{"compound": "rhombohedral K2NbO6Sb", "space_group": "R-3m", "method": "r2SCAN", "cell volume per atom [A^3/atom]": 12.6}
{"compound": "cubic Mo2NbW", "space_group": "Fm-3m", "method": "r2SCAN", "cell volume per atom [A^3/atom]": 16.2}
{"compound": "MnCoCuGe2", "space_group": "Pmma", "method": "r2SCAN", "cell volume per atom [A^3/atom]": 13.5}
{"compound": "monoclinic tin(IV) selenite (Sn(SeO3)2)", "space_group": "P21/c", "method": "r2SCAN", "cell volume per atom [A^3/atom]": 15.0}
{"compound": "α-zirconium", "space_group": "P63/mmc", "system": "pressurized to 3 GPa", "method": "PBEsol", "cell volume per atom [A^3/atom]": 21.8, "experimental value": "Zr (P63/mmc) at ambient pressure: volume 23.28 Å³/atom (diffraction)"}
{"compound": "rhombohedral BiO3Tm", "space_group": "R-3", "method": "r2SCAN", "cell volume per atom [A^3/atom]": 17.0}
{"compound": "cubic trivanadium silicide", "method": "optB86b-vdW", "cell volume per atom [A^3/atom]": 12.8, "experimental value": "volume 13.24 Å³/atom (diffraction)"}
{"compound": "triclinic ordered Cs0.5Li0.5BeCl3", "space_group": "P1", "method": "r2SCAN+rVV10", "cell volume per atom [A^3/atom]": 23.3}
{"compound": "Al", "space_group": "Fm-3m", "method": "PBE", "cell volume per atom [A^3/atom]": 16.5, "experimental value": "volume 16.41 Å³/atom (diffraction)"}
{"compound": "ramsdellite manganese dioxide", "method": "r2SCAN", "cell volume per atom [A^3/atom]": 9.9, "experimental value": "volume 9.85 Å³/atom (diffraction)"}
{"compound": "cubic Pb3S4Tl", "space_group": "Pm-3m", "method": "r2SCAN", "cell volume per atom [A^3/atom]": 26.1}
{"compound": "cubic strontium plumbate (SrPbO3)", "space_group": "Pm-3m", "method": "r2SCAN", "cell volume per atom [A^3/atom]": 15.1, "experimental value": "SrPbO3 (Pnma): volume 14.54 Å³/atom (diffraction)"}
{"compound": "orthorhombic AsFSr2", "space_group": "Pnma", "method": "r2SCAN", "cell volume per atom [A^3/atom]": 26.1}
{"compound": "MnFeSe2", "space_group": "P-3m1", "method": "r2SCAN", "cell volume per atom [A^3/atom]": 18.6}
{"compound": "orthorhombic H4K2O12S3", "space_group": "Fdd2", "method": "r2SCAN+rVV10", "cell volume per atom [A^3/atom]": 13.5}
{"compound": "rhombohedral manganese sulfide (MnS)", "space_group": "R-3m", "system": "under biaxial strain of +0.8% in the (0001) plane", "method": "PBEsol", "cell volume per atom [A^3/atom]": 16.1, "experimental value": "unstrained MnS (F-43m): volume 21.95 Å³/atom (diffraction)"}
{"compound": "ZrSiSe4", "space_group": "Cmc21", "method": "r2SCAN+rVV10", "cell volume per atom [A^3/atom]": 23.9}
{"compound": "rhombohedral CoRe3Zr2", "space_group": "R-3m", "method": "r2SCAN", "cell volume per atom [A^3/atom]": 16.6}
{"compound": "AlB2-type scandium diboride", "method": "LDA", "cell volume per atom [A^3/atom]": 9.6, "experimental value": "volume 10.08 Å³/atom (diffraction)"}
{"compound": "Cs3BN2", "space_group": "Immm", "method": "r2SCAN+rVV10", "cell volume per atom [A^3/atom]": 24.9}
{"compound": "rhombohedral Ca3Ga3GeH3Sn2", "space_group": "R3", "method": "PET-OMAD-S (machine-learned potential)", "cell volume per atom [A^3/atom]": 18.6}
{"compound": "MgGeO3", "space_group": "R-3c", "method": "HSE06", "cell volume per atom [A^3/atom]": 9.4, "experimental value": "MgGeO3 (C2/c): volume 10.88 Å³/atom (293 K, diffraction)"}
{"compound": "CsCl-type AuZn", "system": "uniaxial strain ε = -0.5% along [111]", "method": "PBEsol", "cell volume per atom [A^3/atom]": 15.3, "experimental value": "unstrained AuZn (Pm-3m): volume 15.58 Å³/atom (diffraction)"}
{"compound": "rhombohedral Br12Hf6Si", "space_group": "R-3", "method": "r2SCAN+rVV10", "cell volume per atom [A^3/atom]": 26.4}
{"compound": "LiF", "space_group": "Fm-3m", "system": "+0.5% uniaxial strain along [001]", "method": "PBEsol", "cell volume per atom [A^3/atom]": 8.1, "experimental value": "unstrained LiF (Fm-3m): volume 8.17 Å³/atom (diffraction)"}
{"compound": "NiCu3", "space_group": "P4/mmm", "method": "r2SCAN", "cell volume per atom [A^3/atom]": 11.1}
{"compound": "trigonal Al3Ni2Ru", "space_group": "P-3m1", "method": "PBEsol", "cell volume per atom [A^3/atom]": 12.3}
{"compound": "orthorhombic FFe3NiO5", "space_group": "Pna21", "method": "r2SCAN+U", "cell volume per atom [A^3/atom]": 10.7}
{"compound": "LaHfO2N", "space_group": "I212121", "method": "HSE06", "cell volume per atom [A^3/atom]": 13.9}
{"compound": "rhombohedral F6GdSb", "space_group": "R3", "method": "r2SCAN+rVV10", "cell volume per atom [A^3/atom]": 13.1}
{"compound": "orthorhombic N3ReTh2", "space_group": "Immm", "method": "r2SCAN+rVV10", "cell volume per atom [A^3/atom]": 14.9}
{"compound": "triclinic C2F5Si", "space_group": "P-1", "method": "r2SCAN+rVV10", "cell volume per atom [A^3/atom]": 13.8}